{"formula": "Ba2Sr2Ti2Te7Se", "sg": "P1, no. 1", "xc": "r2SCAN", "volume [Å³ per atom]": 37}
{"formula": "BaSe2Mo2O11", "sg": "Cmc2_1, no. 36", "case": "+0.75% biaxial strain in the (010) plane", "xc": "optB88-vdW", "volume [Å³ per atom]": 16}
{"formula": "MgZr2SnO6", "sg": "Pc, no. 7", "xc": "r²SCAN+rVV10", "volume [Å³ per atom]": 13}
{"formula": "InIrSe3", "sg": "R-3, no. 148", "xc": "r2SCAN", "volume [Å³ per atom]": 22}
{"formula": "Ge5SSe2Te2", "sg": "R-3m, no. 166", "xc": "PET-OMat-S (machine-learned potential)", "volume [Å³ per atom]": 24}
{"formula": "Hg12SnF7", "sg": "P1, no. 1", "xc": "r²SCAN+rVV10", "volume [Å³ per atom]": 21}
{"formula": "Li2CaMgI6", "sg": "R3, no. 146", "xc": "vdW-DF", "volume [Å³ per atom]": 36}
{"formula": "TiO2", "sg": "Pm-3m", "xc": "r2SCAN", "volume [Å³ per atom]": 14, "lab value": "TiO2 (P42/mnm): volume 10.41 Å³/atom (diffraction)"}
{"formula": "AlSnO3", "sg": "P-31m, no. 162", "xc": "r2SCAN", "volume [Å³ per atom]": 14}
{"formula": "Ba3Sr2In4", "sg": "P-3m1, no. 164", "xc": "r2SCAN", "volume [Å³ per atom]": 38}
{"formula": "Zn2SiO4-III", "sg": "Pnma", "xc": "HSE06", "volume [Å³ per atom]": 13, "lab value": "Zn2SiO4 (R-3): volume 12.52 Å³/atom (diffraction)"}
{"formula": "LuYTa2O8", "sg": "P2, no. 3", "xc": "PBEsol", "volume [Å³ per atom]": 12}
{"formula": "Rb2CeAc2O6", "sg": "C2/m, no. 12", "xc": "r2SCAN", "volume [Å³ per atom]": 22}
{"formula": "La2IrAg", "sg": "P21/m", "xc": "PBEsol", "volume [Å³ per atom]": 26}
{"formula": "CrSeS", "sg": "P6_3mc, no. 186", "xc": "r²SCAN+rVV10", "volume [Å³ per atom]": 19}
{"formula": "CuGeSiAsTe", "sg": "P2_1/c, no. 14", "xc": "r2SCAN", "volume [Å³ per atom]": 24}
{"formula": "ScAs3Se6", "sg": "P-1, no. 2", "xc": "r²SCAN+rVV10", "volume [Å³ per atom]": 24}
{"formula": "As2Se3", "sg": "R-3m, no. 166", "xc": "r²SCAN+rVV10", "volume [Å³ per atom]": 23, "lab value": "As2Se3 (P21/c): volume 25.62 Å³/atom (diffraction)"}
{"formula": "Cs3GaNb4W4O24", "sg": "P1, no. 1", "xc": "r²SCAN+U", "volume [Å³ per atom]": 16}
{"formula": "Hf4N2AsTe", "sg": "P-6m2, no. 187", "xc": "r2SCAN", "volume [Å³ per atom]": 16}
{"formula": "GaAl4N5", "sg": "Imm2, no. 44", "case": "-0.5% uniaxial strain along [100]", "xc": "PET-OMAD-S (machine-learned potential)", "volume [Å³ per atom]": 11}
{"formula": "orthorhombic KCN", "sg": "Pmmn, no. 59", "xc": "r²SCAN-L", "volume [Å³ per atom]": 22}
{"formula": "litharge (PbO)", "case": "+1.5% biaxial strain in the (110) plane", "xc": "r²SCAN+rVV10", "volume [Å³ per atom]": 20, "lab value": "unstrained PbO (P4/nmm): volume 19.67 Å³/atom (182 K, diffraction)"}
{"formula": "BaMg2P2", "sg": "Fddd, no. 70", "xc": "r²SCAN+rVV10", "volume [Å³ per atom]": 25}